At the LDA level, Mg4ZnO5 in Immm (-3% biaxial strain in the (010) plane, other dimensions held) shows an E_strained − E_unstrained of 23.28 meV atom⁻¹ and a half-trace of the in-plane stress tensor (compression negative) of -14.76 GPa.

According to HSE06+D3, W2S7 in No. 156 has a computed E_g of 1.8 eV.

According to r²SCAN+U, Sr2Pb2Cu2RuO8Cl in No. 123 has a ΔE_hull of 20 meV atom⁻¹, a ρ of 7.07 g cm⁻³ and a heat of formation with spin-orbit effects included of -1.671 eV/atom.

At the phonons at Γ and the response to a field (r²SCAN+rVV10) level, alpha-zirconium nitride iodide in No. 59 (temperature: 900, bands: hse06, carriers: electrons, doping: 18) shows a relative permittivity ε_r (static, AMSET input) of 15.6 and an effective polar optical phonon energy of 60 meV.

According to r²SCAN+rVV10, the (101) surface of Mg3Te2Se in Cc (ending in Mg over MgTe2Se) has a surface energy averaged over both terminations of 0.51 J/m² and an average isotropic surface stress (positive = tensile) of 0.2 N/m.

At the r²SCAN+rVV10 level, C2/m Ni3Sn4(100) on Pmn21 Cu2HgSiSe4(010) shows a shortest film–substrate distance of 2.25 Å and an interface dipole Δ of -0.54 eV.

At the r²SCAN with spin–orbit coupling level, conduction electrons in Pb3ZrTi2O9 in No. 25 shows a 600 K Seebeck coefficient when doped to 1e+18 carriers per cubic centimeter of -690 uV/K, a 600 K Seebeck coefficient when doped to 1e+19 carriers per cubic centimeter of -492 uV/K, a 600 K Seebeck coefficient when doped to 1e+20 carriers per cubic centimeter of -293 uV/K and a 600 K Seebeck coefficient when doped to 1e+21 carriers per cubic centimeter of -98 uV/K.

At the r2SCAN level, NbNiPt2 in No. 59 shows an ε″ (interband, 0.5 eV) of 38, an ε″ (interband, 0.75 eV) of 37, an ε″ (interband, 1 eV) of 35, an ε″ (interband, 1.25 eV) of 31, an ε″ (interband, 1.5 eV) of 31 and an ε″ (interband, 2 eV) of 35.

At the SevenNet-0 (machine-learned potential) level, ZrPdAuTl in No. 216 shows an atomic volume of 20 Å³ per atom.

At the r²SCAN+rVV10 level, TlHgNpBr6 in No. 149 shows a formation enthalpy of -1.1 eV/atom.

According to BEEF-vdW, Lu5Si3 in No. 193 has a unit-cell edge length a of 8.219 Å and a lattice constant c of 6.148 Å. As measured, it has a = 8.241 Å (Mn5Si3 type).

According to r2SCAN, calciolangbeinite-C (K2Ca2(SO4)3) has a ΔE_hull of 16 meV atom⁻¹, a cohesive energy of 4.82 eV/atom and a ρ of 2.58 g cm⁻³. When K2Ca2(SO4)3 (P213) is measured, the density is 2.615 g/cm³ (calcium langbeinite, cubic, high-temperature phase, above 184 C, X-ray).

According to r²SCAN+rVV10 shifted to the HSE06 gap, ordered W0.5Mo0.5S2 in No. 38 has a real part of the refractive index for E ∥ a at 589 nm of 4.51, a n_b(589 nm) of 3.00 and a refractive index for 589 nm light polarised parallel to the c-axis of 4.46.

According to RS-DDH, an As-on-Ge substitution in VCoGe in No. 216 (site fraction 1/8) has a computed energy of the lowest unoccupied state relative to the highest occupied state of 0.000 eV.

At the r²SCAN+rVV10 with HSE06 band edges level, a vacancy on the N sublattice in C9H5N3 in No. 14 (4e site (0.38, 0.04, 0.66), in equilibrium with the decomposition products of the host) shows a defect formation energy with E_F halfway between the VBM and CBM of 0.90 eV.

According to r2SCAN, Ti3Pt in Pm-3n has a first moment of the normalized titanium partial phonon density of states of 204 1/cm and a first moment of the normalized platinum partial phonon density of states of 111 1/cm.

At the DD-RSH-CAM with spin-orbit coupling level, Cu2BeTiSe4 in P-42m shows a computed DD-RSH-CAM minimum direct gap minus fundamental gap of 0.30 eV.

At the HSE06 level, a CaPtGa2(0 1 0) slab in No. 63 (10.1 Å thin film) shows an electron work function of 2.8 eV.

At the r²SCANh level, Ca2LaSbO6 in No. 14 shows an atomic volume of 14 Å³ per atom.

At the r²SCAN+rVV10 level, Ag2TiV2Te6 in C2/m shows an orbital-resolved DOS at E_F for Ag 4d (eV⁻¹ per Ag atom) of 0.013, an orbital-resolved DOS at E_F for Ti 3d (eV⁻¹ per Ti atom) of 0.18, an orbital-resolved DOS at E_F for V 3d (eV⁻¹ per V atom) of 0.60, an orbital-resolved DOS at E_F for Te 5s (eV⁻¹ per Te atom) of 0.004 and an orbital-resolved DOS at E_F for Te 5p (eV⁻¹ per Te atom) of 0.17.

At the r²SCAN+rVV10 level, cubic K(110) grown on cubic RuAl(110) shows a work of separation per unit area of 1.20 J/m², a shortest film–substrate distance of 2.98 Å and a work function difference (film minus the substrate) of -2.37 eV.

At the r2SCAN level, ZrRhCu in No. 63 shows a shear modulus of 53 GPa and a Young's modulus E of 144 GPa.

At the r²SCAN+rVV10 level, ZnIn2Te4 in I-4 (at 600 K) shows a κ_lat of 1.7 W m⁻¹ K⁻¹, a lattice contribution to thermal conductivity in the isotopically pure limit of 1.7 W m⁻¹ K⁻¹, a phonon thermal conductivity for a grain size of 100 nm of 1.2 W m⁻¹ K⁻¹, a lattice thermal diffusivity of 1.3 mm²/s, a ρc_v of 1.23 MJ/(m³ K) and a heat-capacity-weighted mean anharmonic linewidth relative to frequency (%) of 2.6.

According to r²SCAN+rVV10, the (110) surface of CoNiCu3Al5 in P4mm (8.2 Å film) has a density of states within about 0.2 eV of the Fermi energy of 0.318 states/eV per atom, a spin polarization P close to the Fermi level of 6.34 % and a highest spin moment of any atom of 1.212 μB.

At the r²SCAN+rVV10 level, ordered As2Te2.5Se0.5 in No. 8 shows a magnetic moment per atom of 0.0 μB per atom.

At the r2SCAN level, EuTiO3 in Pm-3m shows a log-log slope of magnetic moment versus volume of 0.02 and a bulk modulus under hydrostatic loading of 195 GPa. Experiment gives it a bulk modulus of 180.9 GPa (cubic perovskite, powder, 300 K, high-pressure x-ray diffraction).

At the HSE06 level, PbCo2F6 in No. 162 shows a highest spin moment of any atom of 2.778 μB.

According to r2SCAN, a FeNb3S6(10-11) slab in No. 182 (Nb termination above S, S, Nb, S and Fe) has an electron work function of 4.0 eV.

At the r2SCAN level, ScAgIn in No. 189 shows a real part of the dielectric function at 633 nm of -3.6 and an imaginary relative permittivity (2nk) at 633 nm of 20.

According to r2SCAN, LaNb8O14 in No. 55 has an O 2p orbital occupancy per atom of 4.9 and an occupied O 2p band center relative to the Fermi level of -6.00 eV.

At the r²SCAN+rVV10 level, C7H6ClNO in No. 14 shows an effective hole mass along a direction tilted 23° from the normal to the b–c plane of 3.5 m_e and an effective hole mass 7° away from the [10−1] direction of 9.3 m_e.

At the r2SCAN level, PdAl4Si in No. 166 shows an electric field gradient V_zz at Pd of 1.58 ×10²¹ V/m², a η of the EFG at Pd of 0.00, a modulus of the palladium nuclear quadrupole coupling e²Qq/h of 25.2 MHz, a frequency of the uppermost Pd NQR line of 7.55 MHz, an electric field gradient V_zz at Si of -1.86 ×10²¹ V/m² and a η of the EFG at Si of 0.00.